Calculated properties

compound, symmetry, system, experiment, method, calculated bandgap [eV]
ScTi2B6, No. 191, -, -, DFT-PBEsol, 0.0
C10H4Cl6N2, No. 15, -, -, DFT-HSE06, 4.1
C6H9N3S2, No. 4, (001) in-plane biaxial strain of +1.2%, -, r2SCAN+D3(BJ)-ATM, 2.2
Zn0.5Mn0.5V2O4, No. 88, configurationally random alloy, -, DFT-HSE06, 2.6
CoAgAl6, No. 187, -, -, DFT-PBEsol, 0.0
Cd2Hg3ZnS6, No. 8, -, -, DFT-HSE06, 1.3
RbTl3I4, Cmmm, -, -, DFT-HSE06, 2.9
Pb4CdS3Se2, I4/mmm, +2.4% uniaxial strain along [001], -, HSEsol, 0.7
molybdenum trifluoride, No. 167, -, -, DFT-HSE06, 4.1
C10H4N4S4, No. 14, -, "optical gap = 2.61 eV (powder, diffuse reflectance)", HSE06+D3(BJ), 2.2
lacunar spinel GaV4S8, No. 216, at the r2SCAN geometry, "band gap = 0.2 eV (single crystal, 300 K, extrapolation of the optical conductivity edge)", mTASK, 0.0
Ca5LaPd6, No. 38, spin polarization neglected, -, DFT-r2SCAN, 0.0
In4Al3As2Sb5, R3m, -, -, OFR2, 0.0
KCuScS3, P21/m, -, -, DFT-HSE06, 0.0
RbRhIO6, No. 149, -, -, DFT-HSE06, 1.8
anti-ThCr2Si2-type La2BiO2, -, -, -, HISS, 0.0